Computed values

HgP2 in P63/mmc
functional: G₀W₀@r²SCAN
theoretical band gap by G0W0: 0.82 eV

AlBaLaSe4 in P21/m
functional: r²SCAN+rVV10
electrons per atom (filled shells, Ba 5p): 6.0
band centre from the valence band top (filled shells, Ba 5p): -12.92 eV
electrons per atom (filled shells, La 5d): 1.7
electrons per atom (filled shells, La 4f): 0.2
band centre from the valence band top (filled shells, La 4f): -1.47 eV
electrons per atom (filled shells, Al 3p): 1.8

non-crystalline In0.64Zn0.21Ga0.09Sn0.06O1.43
functional: r²SCAN+rVV10
remark: a learned potential made the glass
harmonic heat capacity (500 K): 0.447 J/(g K)
harmonic heat capacity (600 K): 0.459 J/(g K)

Ga3PdRu2 in Cmmm
functional: DFT (r2SCAN)
states at the Fermi level per eV per atom of its element (Ru 4d): 0.37
states at the Fermi level per eV per atom of its element (Pd 4d): 0.085
states at the Fermi level per eV per atom of its element (Ga 4s): 0.024
states at the Fermi level per eV per atom of its element (Ga 4p): 0.081

GaIrNb in P-6m2
functional: DFT (r2SCAN)
unscreened plasma energy of free electrons: 5.75 eV
least unscreened plasma energy over polarisations: 4.71 eV
lowest plasmon: 13.37 eV
sunlight absorbed by an opaque piece: 45 %
daylight through a 10 nm film: 14 %
width of hyperbolic range: 0.16 eV

BMnRh in Amm2
functional: DFT (r2SCAN)
formation energy: -0.39 eV per atom

CrSe4Tl3 in I-43m
functional: r²SCAN+rVV10
volume: 28.1 Å³ per atom

PbHgTe2 in Pmn21, at 1 GPa
functional: PET-OMat-S (machine-learned potential)
lowest optical phonon at the zone centre (negative if imaginary): 20.78 cm⁻¹

Gd2YMg3RhIr2 in Amm2
functional: DFT (r2SCAN)
states at the Fermi level: 0.45 per eV per atom

alpha-tin in Fd-3m
functional: HISS
remark: without LO-TO splitting
highest zone-center phonon: 203 cm⁻¹
experiment: Sn (alpha (diamond cubic), Fd-3m): highest zone-centre phonon = 196.7 cm⁻¹ (film, 300 K, Raman mapping)

CdTe8Zn7 in Cm, indium-on-zinc substitution (In_Zn) (site 6 of 7), substituted fraction x = 1/21
functional: hybrid DFT (HSE06)
theoretical widest gap near the Fermi level: 1.456 eV
theoretical gap between filled and empty levels: 0.000 eV

non-crystalline Ge0.38Sb0.28Te0.34
functional: r²SCAN with HSE06's shift
remark: a learned potential made the glass; this method failed a lab check: Tauc gap, between like materials
theoretical Tauc gap: 0.304 eV

orthorhombic AuSn4 (010) deposited on cubic SrS (100)
functional: r²SCAN+rVV10
shortest distance across: 2.66 Å
interface dipole: 1.21 eV

F2HgITl in P21/m
functional: r²SCAN+rVV10
electron mass (at 7° from [101]): 0.38 m_e
electron mass (at 23° from a): 0.53 m_e
electron mass (along b): 1.3 m_e

Be3Fe4O12SeSi3 in P2
functional: r²SCAN+U
electrons per atom (filled shells, Se 4p): 5.1
band centre from the valence band top (filled shells, Se 4p): -2.27 eV

Sr2MnPt3Si4 in P-4m2
functional: DFT (r2SCAN)
nearest neighbours (Pt–Si): 2.45 Å
nearest neighbours (Mn–Si): 2.51 Å
nearest neighbours (Sr–Si): 3.26 Å